DFT results

GGA-PBEsol gives tetragonal CoNb₄Ta₄ (I4/mmm, No. 139) a density of states N(E) averaged over approximately E_F ± 0.4 eV of 1.005 states/eV per atom and an enthalpy of mixing ΔH_mix from the I4/mmm end members Ta₈Co and Nb₈Co of 23.52 meV atom⁻¹.
When CrPt3 (Pm-3m) is measured, the ordered moment is 2.88 μB (for Cr, polarized neutron diffraction). HSE03 predicts that tetragonal CrPt₃ (I4/mmm, No. 139) has a density of states N(E) averaged over approximately E_F ± 0.4 eV of 0.811 states/eV per atom and a highest spin moment of any atom of 3.421 μ_B.
GGA-PBEsol predicts that tetragonal Br₄CoLi (I4̄, No. 82) has a density of states N(E) averaged over approximately E_F ± 0.4 eV of 0.501 states/eV per atom, a Hill-averaged shear modulus G_H of 3.75 GPa, a Young's modulus E in the Hill approximation of 9.68 GPa, a maximum zone-centre vibrational frequency of the computational cell of 314.1 cm-1, a highest spin moment of any atom of 2.538 μ_B and a VRH Poisson's ratio of 0.291.
DFT-LDA gives tetragonal InY₅ (P4/mmm, No. 123) a density of states N(E) averaged over approximately E_F ± 0.4 eV of 1.213 states/eV per atom.